Benchmark for InI (Cmcm)

Cohesive energy
- calculated, DFT-PBE: 2.3 eV/atom
- calculated, RPA, on the r²SCAN+rVV10 structure: 2.38 eV/atom
- calculated, the RPA on formation and cohesion (on r²SCAN's orbitals): 2.39 eV/atom
- calculated, r²SCAN+rVV10: 2.57 eV/atom
- calculated, AFQMC, on the r²SCAN+rVV10 structure: 2.58 eV/atom
- calculated, DFT-r2SCAN: 2.37 eV/atom
- calculated, AFQMC: 2.593 eV/atom
- calculated, diffusion Monte Carlo, on the r²SCAN+rVV10 structure: 2.45 eV/atom
- experiment: 2.35 eV per atom

Density
- calculated, DFT-PBE: 5.12 g/cm³
- calculated, HSE06+D3: 5.82 g/cm³
- calculated, r²SCANh: 5.25 g/cm³
- calculated, DFT-r2SCAN: 5.3 g/cm³
- calculated, rev-vdW-DF2: 5.42 g/cm³
- calculated, DFT-HSE06: 5.199 g/cm³
- calculated, DFT-PBEsol: 5.792 g/cm³
- calculated, r²SCAN+rVV10: 5.58 g/cm³
- calculated, HSEsol: 5.69 g/cm³
- calculated, optB86b-vdW: 5.5 g/cm³
- experiment: 5.31 g/cm³ (orthorhombic, 298 K)

Entropy at 300 K
- calculated, DFT-PBEsol: 117.2 J/(K mol InI)
- experiment: 131.5 J/(mol K) (standard entropy, 298 K)
- experiment: 130 J/(mol K) (standard entropy, 298 K)
- experiment: 31 cal/(mol K) (standard entropy, 298 K)
- experiment: 124 J/(mol K) (standard entropy)

Heat capacity at 300 K
- calculated, DFT-PBEsol: 53.34 J/(K mol InI)
- experiment: 52.7 J/(mol K) (heat capacity, single crystal, 300 K)

Melting point
- calculated, DFT-r2SCAN: 472.5 K
- experiment: 638 K
- experiment: 364.4 °C, or 637.5 K
- experiment: 637 K (orthorhombic)

Electronic dielectric constant
- calculated, DFT-HSE06: 7.53
- calculated, revPBE+D3: 10.1
- calculated, r²SCAN+rVV10 with independent particles and r²SCAN+rVV10's gap, on the r²SCAN+rVV10 structure: 9.37
- calculated, r²SCAN+rVV10 and r²SCAN: 9.1
- calculated, DFT-r2SCAN: 8.2
- calculated, r²SCAN, on the r²SCAN+rVV10 structure: 9.1
- calculated, r²SCAN+rVV10: 9.18
- calculated, DFT-PBEsol: 11.18
- calculated, PBE0: 7.38
- calculated, DFT-PBE: 8.34
- calculated, HSEsol: 9.17
- calculated, r²SCAN+rVV10 shifted to the HSE06 gap: 8.94
- calculated, PBE+D3: 10
- calculated, DFT (LDA): 12.3
- experiment: 7.7

Static dielectric constant
- calculated, PBE0: 40.4
- calculated, r²SCAN0: 48
- calculated, r²SCAN and r²SCAN+rVV10: 44.5
- calculated, r²SCAN+D4: 47.2
- calculated, r²SCAN+rVV10: 44.3
- calculated, r²SCAN+D3: 46.3
- calculated, HSEsol: 41.3
- calculated, DFT-PBEsol: 40.7
- calculated, revPBE+D3: 34.1
- calculated, DFT (LDA): 41.5
- calculated, DFT-r2SCAN: 49.8
- calculated, PBE+D3: 36
- calculated, DFT-PBE: 41.8
- calculated, DFT-HSE06: 40.8
- experiment: 26 (orthorhombic, 298 K)
- experiment: 25.7

Formation energy
- calculated, MACE-MPA-0 (a learned potential that was trained on PBE), at its own relaxed structure and not DFT's: -0.48 eV/atom
- calculated, r²SCAN, corrected for spin-orbit coupling: -0.526 eV/atom
- calculated, optB86b-vdW: -0.489 eV/atom
- calculated, DFT-r2SCAN: -0.55 eV/atom
- calculated, PET-OMATPES (a learned potential that was trained on r²SCAN), at its own relaxed structure and not DFT's: -0.551 eV/atom
- calculated, DFT-PBEsol: -0.586 eV/atom
- calculated, PET-OMat-S+D3(BJ) (machine-learned potential): -0.702 eV/atom
- calculated, LAK: -0.664 eV/atom
- calculated, vdW-DF-cx: -0.458 eV/atom
- calculated, DFT-HSE06: -0.534 eV/atom
- calculated, r²SCAN+D3: -0.528 eV/atom
- calculated, DFT-PBE: -0.582 eV/atom
- calculated, DFT (LDA): -0.691 eV/atom
- calculated, PBE0: -0.547 eV/atom
- experiment: -116.3 kJ/mol, or -0.6027 eV/atom (formation enthalpy, 298 K)
- experiment: -116 kJ/mol, or -0.601 eV/atom (formation enthalpy, 298 K)
- experiment: -115.9 kJ/mol, or -0.6006 eV/atom (formation enthalpy, orthorhombic, 298 K)

Volume
- calculated, PBE0: 38.55 Å³/atom
- calculated, DFT (LDA): 32.95 Å³/atom
- calculated, LAK: 43.68 Å³/atom
- calculated, r²SCAN+rVV10+SOC: 35.97 Å³/atom
- calculated, optB86b-vdW: 36.49 Å³/atom
- calculated, DFT-PBE: 39.17 Å³/atom
- calculated, DFT-HSE06: 38.62 Å³/atom
- calculated, DFT-r2SCAN: 37.85 Å³/atom
- calculated, PBE+D3: 35.85 Å³/atom
- calculated, rVV10: 38.36 Å³/atom
- calculated, MACE-MPA-0 (machine-learned potential): 40.05 Å³/atom
- calculated, PET-OMat-S (machine-learned potential): 39.06 Å³/atom
- calculated, revPBE: 41.47 Å³/atom
- calculated, DFT-PBEsol: 34.62 Å³/atom
- experiment: 37.20 Å³/atom (diffraction)
- experiment: 37.35 Å³/atom (diffraction)

Thermal expansion at 300 K
- calculated, DFT-PBEsol: 40.15 10⁻⁶/K
- experiment: 11 10⁻⁶/K (along a, 298 to 498 K, X-ray diffraction)
- experiment: 36 10⁻⁶/K (along b, 298 to 498 K, X-ray diffraction)
- experiment: 17 10⁻⁶/K (along a, 295 K, room-temperature value quoted from Sidorov et al.)